Computed values

We ran r2SCAN+U on SrFeIrO6 [P312, #149] and found that its volume is 14 Å³/atom. When Cr2InB [P63/mmc, #194] is calculated with r²SCAN, the density is 7.159 g/cm³, the mean distance to the nearest neighbour is 2.254 Å, the lattice constant a is 3.034 Å, the lattice constant c is 13.36 Å and the mean distance from the In site to its 12 nearest neighbours is 2.955 Å. We ran GGA-PBEsol on a neutral vacancy on the francium sublattice in Fr2MoCl6 [Fm-3m, #225] (36 atoms/cell) and found that its density of states within about 0.4 eV of the Fermi level is 0.460 states/eV per atom, its spin polarisation near the Fermi level is 98.72 %, its net spin moment of the cell is 7 μB and its largest spin moment on one atom is 1.230 μB. We ran r²SCAN on BaCd2 [Imma] and found that its energy of formation is -0.4 eV/atom. We ran r²SCAN on TmNi4In [F-43m, #216] (remark: metallic, and in good metals electrons carry most of the heat) and found that its electronic thermal conductivity by Wiedemann Franz at 300 K is 31 W/(m K), its bulk over shear modulus is 2.44, its longitudinal sound speed is 4.81 km/s, its transverse sound speed is 2.47 km/s, its mean sound speed is 2.77 km/s, its Debye temperature is 343 K and its minimum lattice thermal conductivity is 0.94 W/(m K). We ran r²SCAN on CsBiO2 [C2/c] and found that its net moment is 0.0 μB/atom. We ran r2SCAN+rVV10 on NaCa2BiCl8 [P2/m, #10] and found that its calculated least direct gap is 4.07 eV and its calculated band gap with spin-orbit coupling is 3.09 eV. We ran HSE on InAl2BN4 [P-42m, #111] and found that its calculated smallest direct gap is 3.336 eV. We ran vdW-DF-cx on CaC (calcium monocarbide) [C2/m, #12] and found that its volume is 22 Å³/atom. When ordered Hf0.5Zr0.5Ni2 [F-43m, #216] is calculated with MACE-MPA-0 (machine-learned potential) (remark: without LO-TO splitting), the top optical phonon is 307 cm-1. When Ba2SnTe5 [Cm, #8] is calculated with r2SCAN+rVV10, the volume is 38 Å³/atom. As measured, Ba2SnTe5 (P21/c) has a volume of 36.63 Å³/atom (293 K, diffraction). We ran r2SCAN+rVV10 on Na4HgSe3 [Cc, #9] and found that its energy above hull is 52 meV/atom, its cohesive energy is 2.64 eV/atom, its density is 3.94 g/cm³ and its formation energy with spin-orbit coupling is -0.974 eV/atom. When the orthorhombic PtSi(011)/orthorhombic TaVO5(100) interface is calculated with r2SCAN+rVV10 with HSE06 band edges (remark: this method failed a lab check: a barrier's change between two metals on one substrate), the electron barrier is 0.0102 eV and the hole barrier is 3.49 eV. We ran r²SCAN on ZrIrSi [P-62m] and found that its elastic constant (C11) is 395 GPa, its elastic constant (C12) is 143 GPa, its elastic constant (C13) is 142 GPa, its elastic constant (C33) is 353 GPa and its elastic constant (C44) is 113 GPa. We ran r²SCAN on Mg3PuN4 [P2/c, #13] and found that its sizes of spin moments (with spin-orbit coupling, Pu) is 2.00 μB. We ran r²SCAN on Y6Cu5 [Immm, #71] and found that its energy of formation is -0.1 eV/atom.